DFT results

With HSE, we obtain for YVPt₂Sn₂ in No. 31 a calculated minimum direct energy gap of 1.19 eV, a calculated band-gap energy (incl. SOC) of 0.79 eV and a calculated lowest direct energy gap with spin–orbit effects of 1.15 eV. With r²SCAN, we obtain for RbPuF₅ in No. 15 a calculated minimum direct energy gap of 1.31 eV and a calculated band-gap energy (incl. SOC) of 1.17 eV. With HSE, we obtain for CaY2S4 in Pnma a calculated minimum direct energy gap of 2.42 eV. With r²SCAN, we obtain for MgAl₂TiO₆ in No. 33 a calculated minimum direct energy gap of 3.91 eV. With HSE, we obtain for In₂V₂O₇ in No. 227 a calculated minimum direct energy gap of 2.64 eV. Calculations on monoclinic SiAs in No. 12 with HSE yield a calculated minimum direct energy gap of 1.64 eV and a calculated band-gap energy (incl. SOC) of 1.52 eV. When it is measured, the band gap is 1.45 eV (powder, diffuse reflectance). With HSE, we obtain for C₄H₁₂Cl₉NW₃ in No. 164 a calculated minimum direct energy gap of 1.53 eV. With r2SCAN+rVV10, we obtain for FrHgPo in No. 71 a calculated minimum direct energy gap of 0.17 eV and a calculated band-gap energy (incl. SOC) of 0.00 eV. With HSE06+D3, we obtain for chalcopyrite AgGaTe₂ a calculated minimum direct energy gap of 1.39 eV, a calculated band-gap energy (incl. SOC) of 1.17 eV, a mass per unit volume of 6.15 g/cm^3 and an energy relative to competing phases of -19 meV per atom. Experiment gives it a band gap of 1.35 eV (chalcopyrite), a band gap of 1.32 eV (chalcopyrite, 298 K, direct) and a density of 6.05 g/cm³ (chalcopyrite, X-ray). Calculations on stannite Cu₂ZnSiTe₄ in No. 121 with HSE yield a calculated minimum direct energy gap of 1.17 eV, a calculated band-gap energy (incl. SOC) of 0.89 eV, a mass per unit volume of 5.64 g/cm^3 and an energy relative to competing phases of -7 meV per atom. Measurements on it find a band gap of 1.47 eV (tetragonal) and a density of 5.77 g/cm³ (stannite, 300 K, X-ray). With HSE, we obtain for Ra₂YbSbO₆ in No. 225 a calculated minimum direct energy gap of 4.56 eV. Calculations on YAl₃C₃ in No. 160 with HSE yield a calculated minimum direct energy gap of 1.87 eV and a calculated band-gap energy (incl. SOC) of 0.98 eV.